HSE gives BiTeI [Pnma] a calculated minimum direct energy gap of 1.78 eV. Experimentally, BiTeI (P-3m1) has a band gap of 0.38 eV. HSE gives CuInTe2 [I-42d] a calculated minimum direct energy gap of 0.88 eV. Experiment gives it a band gap of 0.96 eV. HSE predicts that thallium(I) hydroxide (TlOH) [P2$_{1}$] has a calculated minimum direct energy gap of 3.09 eV. HSE predicts that antifluorite silver telluride has a calculated minimum direct energy gap of 0.06 eV. HSE gives Li$_{2}$TlAlS$_{4}$ [I$\bar{4}$] a calculated minimum direct energy gap of 3.15 eV, a calculated electronic band gap E$_{g}$ with SOC included of 3.12 eV, a crystallographic density D$_{x}$ of 3.58 g cm⁻³ and an energy above the lowest-energy combination of other phases of 1 meV/atom. HSE gives TlAgS2 [I-42d] a calculated minimum direct energy gap of 0.39 eV. r²SCAN gives BaAcScHfO$_{6}$ [P2$_{1}$] a calculated minimum direct energy gap of 4.51 eV. rev-vdW-DF2 predicts that SBr2 [Cc] has a calculated minimum direct energy gap of 0.98 eV. PBE0 predicts that CsSbF6 [R-3] has a calculated minimum direct energy gap of 8.96 eV and a crystallographic density D$_{x}$ of 2.61 g cm⁻³. HSE gives K$_{2}$AgRhF$_{6}$ [Cc] a calculated minimum direct energy gap of 4.51 eV. HSEsol predicts that cesium hexafluorohafnate (Cs$_{2}$HfF$_{6}$) [Fm$\bar{3}$m] has a calculated minimum direct energy gap of 9.44 eV, a crystallographic density D$_{x}$ of 4.76 g cm⁻³ and an energy above the lowest-energy combination of other phases of 27 meV/atom. HSE predicts that NaLaCdO$_{3}$ [Imm2] has a calculated minimum direct energy gap of 3.67 eV, a crystallographic density D$_{x}$ of 6.10 g cm⁻³ and an energy above the lowest-energy combination of other phases of 29 meV/atom. HSE predicts that CaNbOCl$_{5}$ [P1] has a calculated minimum direct energy gap of 3.27 eV. r2SCAN+rVV10 predicts that pyrite-type MgSe$_{2}$ [Pa$\bar{3}$] has a calculated minimum direct energy gap of 2.14 eV. r2SCAN+U predicts that ZnMnF$_{4}$ [Pnc2] has a calculated minimum direct energy gap of 3.38 eV. HSE predicts that BaCdS2 [Pnma] has a calculated minimum direct energy gap of 2.78 eV.